DFT results

G-phase MnAl₁₂, +0.75% isotropic strain within the (001) plane by r2SCAN => average volume per atom 16 Å3/atom
ZrMo₂Se₄Te₂ (space group Cm, No. 8) by rVV10 => average volume per atom 24 Å3/atom
LaTaO₄ (space group I4₁/a, No. 88) by PET-OMat-S (machine-learned potential) => average volume per atom 14 Å3/atom; vs measured: LaTaO4 (Cmc21): volume 13.61 Å³/atom (diffraction)
ScBr₃ (space group R3̄, No. 148) by rVV10 => average volume per atom 30 Å3/atom